Formula	Symmetry	System	Functional	Remark	Result	lab value
Y₅Pt₂Sb	I4/mcm, No. 140	-	r²SCAN	-	bulk modulus 74 GPa	-
Ba₂GaSn₄	P2₁/m, No. 11	-	r²SCAN	-	plasma frequency 2.32 eV; rms Fermi velocity 5.17 ×10⁵ m/s; resistivity times mean free path 49.3 ×10⁻¹⁶ Ω m²; lowest plasma frequency 1.40 eV; highest plasma frequency 3.27 eV; resistivity times mean free path along best axis 26.3 ×10⁻¹⁶ Ω m²	-
Sm₃GaO₆	Cmc2₁, No. 36	at 300 K	r²SCAN	-	lattice thermal conductivity within one 100 nm grain (a) 2.9 W/(m K); lattice thermal conductivity within one 100 nm grain (b) 2.6 W/(m K); lattice thermal conductivity within one 100 nm grain (c) 3.8 W/(m K)	-
Hg₃CdS₄	Pmn2₁, No. 31	-	GW (G0W0@HSE06)	-	computed band gap 1.14 eV	-
KAgP₂O₆	P2₁/c, No. 14	at 300 K	r²SCAN	-	cubic forces at classical thermal displacements percent of harmonic 14	-
NaHf3Zr6Al6C12Bi2	R-3m	-	r²SCAN	-	volume 13.9 Å³/atom	-
MgPd6Ga	P4/mmm	-	HSE	-	density of states within about 0.2 eV of the Fermi level 0.598 states/eV per atom; elastic constant C11 143.2 GPa; elastic constant C12 156.4 GPa; elastic constant C13 139.2 GPa; elastic constant C33 163.1 GPa; elastic constant C44 69.35 GPa	-
Sr3MoN4	C2/c	(110) surface, ending in half a plane of N over N	r²SCAN	-	surface energy 1.05 J/m2	-
Sr2MgOsO6	I4/m	-	r²SCAN	-	volume 12.2 Å³/atom	-
Bi6SeS5Te3	Cm	-	HSE06+D3	-	computed band gap 1.13 eV	-
Ba₂MgZn₃Si₄	P-4m2, No. 115	-	r²SCAN	metallic, and in good metals electrons carry most of the heat	bulk over shear modulus 1.41; longitudinal sound speed 5.05 km/s; transverse sound speed 3.05 km/s; mean sound speed 3.37 km/s; Debye temperature 362 K; minimum lattice thermal conductivity 0.81 W/(m K)	-
Rb₂MnPbS₄	I-42m, No. 121	-	SevenNet-l3i5 (machine-learned potential)	not the ground state; doubtful: this method may have relaxed the cell to another structure than the given one	highest zone-centre vibration of the computed cell 325.1 cm⁻¹	-
RbMgAsI₆	P312, No. 149	I self-interstitial	r2SCAN+rVV10 with HSE06 band edges	-	zero phonon line (hole capture at charge -1) 1.68 eV; relaxation energy (hole capture at charge -1) 0.67 eV; emission peak if radiative (hole capture at charge -1) 1.00 eV; emission width at 300 K (hole capture at charge -1) 0.44 eV	-
antiperovskite Mn₃NiN	-	(110) face, 2 Mn termination above MnNiN	r²SCAN	-	work function 3.86 eV	-
Nb₂Se₃S	P3m1, No. 156	-	r2SCAN+rVV10	-	plasma frequency 1.58 eV; rms Fermi velocity 2.22 ×10⁵ m/s; resistivity times mean free path 53.8 ×10⁻¹⁶ Ω m²; lowest plasma frequency 1.26 eV; highest plasma frequency 1.72 eV; resistivity times mean free path along best axis 46.1 ×10⁻¹⁶ Ω m²	-
Mg3V2O8	Cmce	-	r²SCAN	-	mean phonon frequency (Mg) 314 cm-1; mean phonon frequency (V) 420 cm-1; mean phonon frequency (O) 461 cm-1	-
Ge₇Si₂₅	P1, No. 1	N dopant on a Ge site, site 1a at 0.87 0.37 0.75	r2SCAN with HSE06 band edges	further charges may be stable	zero phonon line (electron capture at charge 0) 0.59 eV; relaxation energy (electron capture at charge 0) 0.50 eV; mean phonon energy (electron capture at charge 0) 12 meV; lower bound on the Huang Rhys factor (electron capture at charge 0) 40.8; classical barrier to nonradiative capture (electron capture at charge 0) 0.00 eV	-
HfZrO4	Pc	Ga on Hf's site next to Si on Hf's site, an ordered alloy	HSE	-	transition level above valence band (0/-1) 1.14 eV; transition level below conduction band (0/-1) 4.45 eV	-
TaTcSi	P-62m, No. 189	-	r²SCAN	-	reflectance (450 nm) 52 %; reflectance (550 nm) 54 %; reflectance (633 nm) 51 %; reflectance (650 nm) 50 %	-
NiAl₂S₄	P4₁22, No. 91	at 600 K	r²SCAN	-	lattice thermal conductivity within one 100 nm grain (a) 3.5 W/(m K); lattice thermal conductivity within one 100 nm grain (b) 3.5 W/(m K); lattice thermal conductivity within one 100 nm grain (c) 3.7 W/(m K)	-
Ni2AgIn3	Cmmm	-	optB88-vdW	-	volume 19.3 Å³/atom	-
Sr2V2O7	C2/m	holes	r2SCAN with spin–orbit coupling	-	Seebeck coefficient at 300 K (doping 1e+18 per cm³) 668 μV/K; Seebeck coefficient at 300 K (doping 1e+19 per cm³) 470 μV/K; Seebeck coefficient at 300 K (doping 1e+20 per cm³) 276 μV/K; Seebeck coefficient at 300 K (doping 1e+21 per cm³) 110 μV/K	-
Tl₂Ba₃SrCu₂HgO₁₀	I4mm, No. 107	-	HSE	-	computed band gap 0.64 eV	-
AgAuSn₆	R-3, No. 148	-	r²SCAN	-	absorption of a small sphere in water (400 to 700 nm) 7.1 μm²/μm³; absorption of a small sphere in water (700 to 1350 nm) 1.7 μm²/μm³	-
MoPd₄	R-3m, No. 166	-1.5% biaxial strain in the (0001) plane	SevenNet-0 (machine-learned potential)	-	volume 15.2 Å³/atom	-
La2Pd4CuAs3	P-4m2	-	r²SCAN	-	mean interband ε2 from 800 to 2500 nm 27	-
MoO₃	Pna2₁, No. 33	-	r²SCAN	-	nearest neighbours (Mo–O) 1.73 Å	-
CaCu5-type LaNi₅	P6/mmm, No. 191	-	revPBE	-	bulk modulus 126 GPa	bulk modulus 126.8 GPa (single crystal)
Sr2Mg12Al7	P-3	-	r²SCAN	-	volume 22.5 Å³/atom	-
LiIn₂S₄	Fd-3m, No. 227	-	r²SCAN	-	largest atomic moment 0.18 μB; magnetisation 0.08 T; size of the spin polarisation at Fermi level 78 %; lead of parallel spins over the best other order 5 meV per magnetic atom	-
CaNi₂As₂	I4/mmm, No. 139	-	r²SCAN	-	mean Bader charge (Ca) 1.41 e; mean Bader charge (Ni) -0.05 e; mean Bader charge (As) -0.65 e	-
C₅H₅AgN₂O₂	P2₁/c, No. 14	-	r2SCAN+rVV10 shifted to the HSE06 gap	-	onset of direct absorption at 1 per μm 5.29 eV; computed onset above band gap 0.22 eV; onset of direct absorption at 10 per μm 5.74 eV; direct absorption at 589 nm 0.00 per μm; efficiency of an ideal solar cell 0.5 μm thick by direct absorption 0.0 %	-